Calculated properties

Crystal	Symmetry	Case	Theory	Remark	Result	experiment
rhombohedral TiSc<sub>2</sub>CaO<sub>6</sub>	#146	-	DFT (r2SCAN)	-	C<sub>V</sub> at 50 K 16 J/(mol K); C<sub>V</sub> at 100 K 64 J/(mol K); C<sub>V</sub> at 200 K 148 J/(mol K); C<sub>V</sub> at 298 K 191 J/(mol K); C<sub>V</sub> at 600 K 232 J/(mol K); C<sub>V</sub> at 1000 K 243 J/(mol K)	-
C15 NbCo2	Fd-3m	-	DFT (r2SCAN)	-	E<sub>hull</sub> 15 meV per atom; energy of cohesion 5.36 eV/atom; density of states at the Fermi level 0.69 per eV per atom; bare Sommerfeld coefficient 4.86 mJ/(mol K²); volumetric mass density 8.99 g/cm3	Sommerfeld coefficient 18.9 mJ/(mol K²) (MgCu2 type)
tetragonal Ga<sub>2</sub>Au<sub>5</sub>YCa	#123	-	DFT (r2SCAN)	-	E<sub>hull</sub> 94 meV per atom; energy of cohesion 3.81 eV/atom; density of states at the Fermi level 0.39 per eV per atom; bare Sommerfeld coefficient 8.37 mJ/(mol K²); volumetric mass density 11.72 g/cm3; formation energy per atom including spin-orbit coupling -0.594 eV/atom	-
BNbO4	I41/amd	-	DFT (PBEsol)	-	S(298.15 K) 66.18 J/(mol K)	-
trigonal Mg<sub>7</sub>Sr<sub>6</sub>Na<sub>5</sub>	#164	-	r2SCAN, quasi-harmonic to first order, at constant pressure, with the electrons' part, if any	-	r2SCAN isobaric heat capacity at 300 K 461 J/(mol K)	-
cubic CsI	#225	-	DFT (r2SCAN)	-	average linear CTE at 300 K 38.45 ppm/K; Grüneisen parameter at 300 K 1.593; constant-pressure heat capacity (Cp) at 300 K 52.38 J/(mol K); S(298.15 K) 125.96 J/(mol K)	CsI (Pm-3m): linear thermal expansion coefficient 50 10⁻⁶/K (298 to 323 K), Grüneisen parameter 2.01, heat capacity 52.2 J/(mol K), standard entropy 123.1 J/(mol K) (298 K)
hexagonal GaTe	P63/mmc	-	r2SCAN+rVV10	-	mass density at 300 K 5.33 g/cm3; static bulk modulus 23 GPa; bulk modulus at 0 K 22 GPa; bulk modulus at 300 K 20 GPa; heat capacity C<sub>p</sub> at 300 K 48.0 J/(mol K); specific heat c at T = 300 K 0.243 J/(g K)	GaTe (C2/m): bulk modulus 36.1 GPa (high-pressure diffraction), heat capacity 49.4 J/(mol K) (298 K); GaTe (monoclinic, C2/m): density 5.44 g/cm³
trigonal Rh<sub>2</sub>Sc<sub>3</sub>	#164	lattice fixed to that of Sc<sub>3</sub>Pt<sub>2</sub>	PBEsol+DMFT	-	Sommerfeld constant 9.645 mJ/(mol K²)	-
monoclinic Sn<sub>5</sub>Cr<sub>3</sub>Li<sub>4</sub>O<sub>16</sub>	#8	-	r2SCAN+U	-	E<sub>hull</sub> 63 meV per atom; density of states at the Fermi level 0.02 per eV per atom; bare Sommerfeld coefficient 1.4 mJ/(mol K²); volumetric mass density 5.46 g/cm3; formation energy per atom including spin-orbit coupling -2.090 eV/atom	-
hexagonal Ir<sub>3</sub>LaSi<sub>2</sub>	#191	-	DFT (r2SCAN)	-	E<sub>hull</sub> 25 meV per atom; energy of cohesion 6.78 eV/atom; density of states at the Fermi level 0.31 per eV per atom; bare Sommerfeld coefficient 4.38 mJ/(mol K²); volumetric mass density 12.72 g/cm3; formation energy per atom including spin-orbit coupling -0.986 eV/atom	-
cubic Al<sub>16</sub>Rh<sub>7</sub>Sc<sub>6</sub>	#225	-	DFT (r2SCAN)	-	C<sub>V</sub> at 50 K 116 J/(mol K); C<sub>V</sub> at 100 K 339 J/(mol K); C<sub>V</sub> at 200 K 568 J/(mol K); C<sub>V</sub> at 298 K 647 J/(mol K); C<sub>V</sub> at 600 K 702 J/(mol K); C<sub>V</sub> at 1000 K 716 J/(mol K)	-
tetragonal Ga<sub>4</sub>CuPt<sub>3</sub>Ca<sub>2</sub>	#115	-	DFT (r2SCAN)	-	E<sub>hull</sub> 13 meV per atom; energy of cohesion 4.46 eV/atom; density of states at the Fermi level 0.46 per eV per atom; bare Sommerfeld coefficient 10.8 mJ/(mol K²); volumetric mass density 9.03 g/cm3; formation energy per atom including spin-orbit coupling -0.794 eV/atom	-
monoclinic Ir<sub>5</sub>Ni<sub>2</sub>La<sub>12</sub>	#12	-	DFT (r2SCAN)	-	E<sub>hull</sub> 37 meV per atom; energy of cohesion 5.41 eV/atom; density of states at the Fermi level 0.79 per eV per atom; bare Sommerfeld coefficient 35.3 mJ/(mol K²); volumetric mass density 8.23 g/cm3; formation energy per atom including spin-orbit coupling -0.543 eV/atom	-
monoclinic La<sub>5</sub>S<sub>7</sub>	#12	-	r2SCAN+rVV10	-	E<sub>hull</sub> 38 meV per atom; energy of cohesion 6.04 eV/atom; density of states at the Fermi level 0.15 per eV per atom; bare Sommerfeld coefficient 4.2 mJ/(mol K²); volumetric mass density 4.75 g/cm3	La5S7 (phase not stated): density 4.87 g/cm³ (x-ray)
tetragonal Ga<sub>4</sub>ZnAu<sub>3</sub>La<sub>2</sub>	#115	-	DFT (r2SCAN)	-	E<sub>hull</sub> 0.0 meV per atom; energy of cohesion 3.82 eV/atom; density of states at the Fermi level 0.41 per eV per atom; bare Sommerfeld coefficient 9.6 mJ/(mol K²); volumetric mass density 9.81 g/cm3; formation energy per atom including spin-orbit coupling -0.752 eV/atom	-
NbNiCu	P-6m2	-	DFT (r2SCAN)	-	E<sub>hull</sub> 50 meV per atom; energy of cohesion 5.09 eV/atom; density of states at the Fermi level 0.76 per eV per atom; bare Sommerfeld coefficient 5.37 mJ/(mol K²); volumetric mass density 9.06 g/cm3	-
hexagonal PdTe	-	-	PBEsol+DMFT at 600 K with a fixed double counting, paramagnetic	-	DMFT-calculated electronic gap of the paramagnet 0.0 eV; DMFT quasiparticle mass enhancement m*/m<sub>b</sub> 1.03; DMFT-calculated electronic heat capacity coefficient per f.u. 2.7 mJ/(mol K²); max. local √⟨m_z²⟩ (DMFT) 0.75 μB; largest long-lived local moment along one axis in paramagnetic DMFT 0.03 μB	band gap 0 eV (a metal, no gap), Sommerfeld coefficient 6.3 mJ/(mol K²) (below 10 K, from the heat capacity, on a polycrystal)
monoclinic Am<sub>5</sub>CeN<sub>6</sub>	#12	-	DFT (r2SCAN)	-	E<sub>hull</sub> 3 meV per atom; energy of cohesion 5.05 eV/atom; density of states at the Fermi level 0.70 per eV per atom; bare Sommerfeld coefficient 19.7 mJ/(mol K²); volumetric mass density 12.61 g/cm3; formation energy per atom including spin-orbit coupling -1.454 eV/atom	-
PtRh4	I4/m	-	PBEsol+DMFT	-	Sommerfeld constant 19.310 mJ/(mol K²)	-
Ca2LaRuO6	Pc	-	DFT (r2SCAN)	-	vibrational entropy at 50 K 14 J/(mol K); vibrational entropy at 100 K 53 J/(mol K); vibrational entropy at 200 K 140 J/(mol K); vibrational entropy at 298 K 212 J/(mol K); vibrational entropy at 600 K 367 J/(mol K); vibrational entropy at 1000 K 489 J/(mol K)	-
YThOsGa	Amm2	-	DFT (r2SCAN)	-	E<sub>hull</sub> 2 meV per atom; energy of cohesion 5.80 eV/atom; density of states at the Fermi level 0.72 per eV per atom; bare Sommerfeld coefficient 6.76 mJ/(mol K²); volumetric mass density 10.31 g/cm3; formation energy per atom including spin-orbit coupling -0.545 eV/atom	-
tetragonal Ba<sub>2</sub>S<sub>3</sub>	#109	-	r2SCAN+rVV10	-	vibrational entropy at 50 K 30.0 J/(mol K); vibrational entropy at 100 K 77.0 J/(mol K); vibrational entropy at 200 K 145.5 J/(mol K); vibrational entropy at 298 K 191.0 J/(mol K); vibrational entropy at 600 K 275.5 J/(mol K); vibrational entropy at 1000 K 338.5 J/(mol K)	-
tetragonal Sn<sub>4</sub>Ga<sub>3</sub>PdBa<sub>2</sub>	#115	-	DFT (r2SCAN)	-	E<sub>hull</sub> 84 meV per atom; energy of cohesion 3.47 eV/atom; density of states at the Fermi level 0.40 per eV per atom; bare Sommerfeld coefficient 9.4 mJ/(mol K²); volumetric mass density 6.70 g/cm3; formation energy per atom including spin-orbit coupling -0.496 eV/atom	-
tetragonal Rh<sub>3</sub>Mg<sub>5</sub>	#139	-	DFT (r2SCAN)	-	E<sub>hull</sub> 23 meV per atom; energy of cohesion 3.53 eV/atom; density of states at the Fermi level 0.29 per eV per atom; bare Sommerfeld coefficient 5.44 mJ/(mol K²); volumetric mass density 5.62 g/cm3	-
tetragonal Al<sub>2</sub>ZnGeN<sub>4</sub>	#121	-	DFT (r2SCAN)	-	C<sub>V</sub> at 50 K 9.6 J/(mol K); C<sub>V</sub> at 100 K 38.4 J/(mol K); C<sub>V</sub> at 200 K 91.2 J/(mol K); C<sub>V</sub> at 298 K 129.6 J/(mol K); C<sub>V</sub> at 600 K 176.0 J/(mol K); C<sub>V</sub> at 1000 K 190.4 J/(mol K)	-
MnFeCo2P2	Pmc21	-	DFT (r2SCAN)	-	E<sub>hull</sub> 53 meV per atom; energy of cohesion 4.50 eV/atom; density of states at the Fermi level 0.19 per eV per atom; bare Sommerfeld coefficient 2.64 mJ/(mol K²); volumetric mass density 7.27 g/cm3	-
Pt5Ni2	I4/mmm	-	PBEsol+DMFT	-	Sommerfeld constant 40.859 mJ/(mol K²)	-
monoclinic VCr<sub>2</sub>Te<sub>4</sub>	#12	-	DFT (r2SCAN)	-	E<sub>hull</sub> 2 meV per atom; energy of cohesion 3.47 eV/atom; density of states at the Fermi level 0.33 per eV per atom; bare Sommerfeld coefficient 5.39 mJ/(mol K²); volumetric mass density 6.30 g/cm3; formation energy per atom including spin-orbit coupling -0.505 eV/atom	-
YCuCoP2	I-4m2	-	PBEsol+DMFT	-	Sommerfeld constant 4.755 mJ/(mol K²)	-
amorphous Zn78Si22 oxide	-	-	r2SCAN+rVV10	a learned potential made the glass	phonon entropy at 300 K 2.53 k_B per atom; zero-point energy 71.1 meV per atom	-
orthorhombic CoLa<sub>4</sub>LiO<sub>8</sub>	#65	-	r2SCAN+U	-	C<sub>V</sub> at 50 K 59 J/(mol K); C<sub>V</sub> at 100 K 143 J/(mol K); C<sub>V</sub> at 200 K 242 J/(mol K); C<sub>V</sub> at 298 K 288 J/(mol K); C<sub>V</sub> at 600 K 330 J/(mol K); C<sub>V</sub> at 1000 K 342 J/(mol K)	-
CoAg	R-3m	at 4 GPa	PBEsol+DMFT	-	Sommerfeld constant 79.90 mJ/(mol K²)	-